Li3Ti3Ir3SnSi2 in Imm2, +2.25% biaxial strain in the (100) plane, other dimensions held / r²SCAN / strain energy Es 17.01 meV per atom / mean in-plane stress σ∥ (positive = tensile) 8.182 GPa
Ta7Nb2 in P-3m1, #164 / r²SCAN / wavelength at the reflectance minimum 560 nm / reflectance R(λ_dip) 38 %
Y4SiI5 in C2/m, #12 / r2SCAN+rVV10 / principal EFG component Vzz at the Si site 0.71 ×10²¹ V/m² / silicon electric field gradient (EFG) asymmetry parameter 0.75
AgZn2AlS4 in I-42m / r²SCAN / D_calc 4.01 g/cm3 / energy above the convex hull of competing phases 13 meV per atom / cohesion energy 3.59 eV/atom
ScSiSe3 in R-3, #148, Sb_Se, in the growth that favours it most / r2SCAN+rVV10 with HSE06 band edges (remark: further charges may be stable) / E_f(q = +3, EF = E_VBM) 0.42 eV / E_f(q = +2, EF = E_VBM) 0.81 eV / E_f(q = +1, EF = E_VBM) 1.10 eV / E_f(q = 0, EF = E_VBM) 1.91 eV / E_f(q = -1, EF = E_VBM) 3.21 eV
Pd6CuTe in Fm-3m / r²SCAN / total magnetic moment per atom 0.00 Bohr magnetons per atom
Ca3CoC4 in C2/m, -1% biaxial strain in the (100) plane / r²SCAN (remark: without LO-TO splitting) / highest optical phonon frequency at Γ 1649 cm⁻¹
Pnma PdGe(101)/I-42d MgGeP2(110) stack / r2SCAN+rVV10 / shortest interfacial contact distance 2.34 Å / dipole-induced potential shift at the interface -0.21 eV
Zr2Nb2Pt in I4/mmm / r²SCAN / Drude plasma energy ħΩ_p 4.84 eV / vF,rms 4.40 ×10⁵ m/s / ρλ 9.70 ×10⁻¹⁶ Ω m² / plasma frequency along the direction where it is lowest 4.03 eV / maximum plasma frequency 5.19 eV / figure of merit ρλ along the optimal transport axis 8.57 ×10⁻¹⁶ Ω m²
LaMgB3O7 in Cmme, #67 / r²SCAN / high-frequency dielectric constant ε∞ 3.38 / lattice contribution to the static dielectric constant 9.33 / index of refraction (n) 1.84 / double refraction 0.041 / reflectance R (hν < Eg) 0.087 / electronic polarizability αe 11.6 Å³ per formula unit
calcium pyrotantalate (Ca2Ta2O7) in Cmcm, #63, at 20 GPa / r²SCAN (remark: without LO-TO splitting) / highest optical phonon frequency at Γ 1030 cm⁻¹
Ba2SrRuO6 in I4/m, -1.5% biaxial strain in the (001) plane, other dimensions held / r2SCAN+D3(BJ) (remark: not the ground state) / total magnetic moment per atom 0.20 Bohr magnetons per atom
Mn2Fe3Sn(PO4)6 in P1, #1 / r2SCAN+U / electronic density of states N(EF) with SO coupling 0.16 per eV per atom
monoclinic silicon pyrophosphate in P2_1/c, #14, electrons as charge carriers / HSE06 + spin-orbit coupling / absolute Seebeck coefficient S(T = 900 K) at doping level N = 1e+18 cm⁻³ -555 uV/K / absolute Seebeck coefficient S(T = 900 K) at doping level N = 1e+19 cm⁻³ -358 uV/K / absolute Seebeck coefficient S(T = 900 K) at doping level N = 1e+20 cm⁻³ -171 uV/K
NiPdSi in P4/nmm / HSE06 / calculated bandgap energy 0.00 eV
Al4GeO8 in C2/m, Cr on Al's site, site 4i at 0.46 0 0.29, in the growth that favours it most / r2SCAN with HSE06 band edges / formation energy ΔEf with the Fermi level at the center of the bandgap 1.94 eV
BaCrO4 in Pnma / HSE06, on the structure from r2SCAN, of the electrons alone, at long wavelengths / optical birefringence from the HSE06 hybrid functional 0.008 / index of refraction calculated with HSE06 1.825 [experiment: refractive index 1.96 (hashemite, at 589 nm, orthorhombic)]
Zr6Ru5Ir in Immm, #71 / r²SCAN / formation enthalpy -0.74 eV/atom
colquiriite-type LiCaNiF6 / r2SCAN+U / ΔE_hull 23 meV per atom / D_calc 3.36 g/cm3
CeOsSi in P4/nmm / r²SCAN / average QTAIM charge of Ce 1.26 e / average QTAIM charge of Os -1.33 e / average QTAIM charge of Si 0.07 e
PtAl5 in I4/mcm / GGA-PBEsol / resistivity ρ at 300 K 15.6 μΩ-cm
RbBS2 in R-3c, #167, electrons as charge carriers / HSE06 + spin-orbit coupling / absolute Seebeck coefficient S(T = 300 K) at doping level N = 1e+18 cm⁻³ -706 uV/K / absolute Seebeck coefficient S(T = 300 K) at doping level N = 1e+19 cm⁻³ -508 uV/K / absolute Seebeck coefficient S(T = 300 K) at doping level N = 1e+20 cm⁻³ -309 uV/K / absolute Seebeck coefficient S(T = 300 K) at doping level N = 1e+21 cm⁻³ -110 uV/K
Ni8ZnGe2 in Immm, #71 / r²SCAN / real part ε1 of the complex permittivity for 633 nm light -11 / optical dielectric constant (imaginary part, 633 nm) 17
Fe2MnAl in F-43m / r²SCAN / volume magnetization μ0M 1.87 T / spin polarization P at the Fermi energy 21 % [experiment: Fe2MnAl (Fm-3m): saturation moment per atom 0.3425 μB (2 K, spontaneous magnetization)]
TmNiGa4 in Cmcm / r²SCAN / principal EFG component Vzz at the Ni site -1.70 ×10²¹ V/m² / nickel electric field gradient (EFG) asymmetry parameter 0.44 / absolute value of the nuclear quadrupole coupling constant of nickel 6.65 MHz / position of the highest-frequency peak in the nickel NQR spectrum 3.43 MHz
MgPd5Ag4 in P4/mmm / r²SCAN / volume per atom 16.0 Å3/atom
NbO(AsO4) in P4/n, #85 / r²SCAN / K0 59 GPa
Ag2GeTeO6 in P-31c, #163 / r²SCAN / K0 119 GPa
V5W2Mo5 in C2/m / r²SCAN / wavelength at the reflectance minimum 390 nm / reflectance R(λ_dip) 54 %
Si-N-H glass (32 at.% N and 26 at.% H, balance Si, 2.024 g/cc) / r2SCAN+rVV10 (remark: a learned potential made the glass; this method failed its lab check; its conductivities tend to be low) / Allen–Feldman κ at 600 K 0.751 W/m-K
Ga–O glass (40 at.% Ga and 60 at.% O), Gd_Ga / HSE06 (remark: this method failed its lab check; a learned potential made the glass) / standard deviation of the (+1/0) charge transition level above the VBM across sites 0.33 eV
cubic yttria, K_Y, site 8a at 0 0 0 / r2SCAN with HSE06 band edges (remark: further charges may be stable) / (-/2-) CTL above the VBM 1.50 eV / (-/2-) CTL below the CBM 4.15 eV